Computed values

compound, symmetry, case, experiment, method, remark, mean atomic volume [Å^3/atom]
LaHfNbO₆, P3̄1c, -, -, r2SCAN-L, -, 14.3
Y3Cu4Si2, P-62m, -, -, r2SCAN, -, 17.9
Rb2BrI, R-3m, -, -, optB88-vdW, -, 44.9
SnCdTe₂, P4̄m2, -, -, MACE-MPA-0 (machine-learned potential), -, 42.0
HoPdGe, Pmmn, -, -, r2SCAN, -, 19.1
MgCd₂OsO₆, P2₁/c, -, -, r2SCAN, -, 11.3
alpha-manganese(IV) oxide, -, -, volume 11.43 Å³/atom (diffraction), r2SCAN+U, -, 11.3
PdCuAs₆, C2/m, -, -, r2SCAN, -, 20.1
PtScF7, P21/c, -, -, r2SCAN, -, 12.4
B₃PAsSb, P3m1, -2.25% biaxial strain in the (0001) plane, -, r2SCAN, -, 13.9
InB₃N₂P₂, Pm, -, -, PET-MAD-S 1.6 (machine-learned potential), -, 15.2
KLiBaF₄, Cmcm, -, -, r2SCAN, -, 14.9
Mg₄FeO₅, P1̄, -, -, r2SCAN+U, -, 9.5
CaLaAgGa, F4̄3m, -, -, r2SCAN, -, 26.1
Hf2N2O, I4/mmm, -, -, PBEsol, doubtful: it relaxed to a cell whose proportions differ from the given one's by over 8%, 17.0
La₂NiBeI, P6̄m2, -, -, r2SCAN+rVV10, -, 25.4
Ag₃AuI₈, C2/m, -, -, r2SCAN+rVV10, -, 34.1
Ga₅Si, P4/mmm, -, -, r2SCAN, -, 19.2
Sb₄MnSe₈, R3̄m, +0.8% biaxial strain in the (0001) plane, -, SevenNet-l3i5 (machine-learned potential), -, 27.2
Cu₇V₆O₁₉, P1̄, -, -, r2SCAN+U, -, 10.7
CaSn₅Cl₁₂, C2/m, -, -, r2SCAN+rVV10, -, 29.0
PdPt₂P₆, Pnnm, -, -, r2SCAN+rVV10, -, 16.0
MgPd₅, Cmmm, at 3 GPa, -, r2SCAN, -, 14.8
C₇H₂F₄N₂O, P2₁/c, -, -, r2SCAN+rVV10, -, 10.7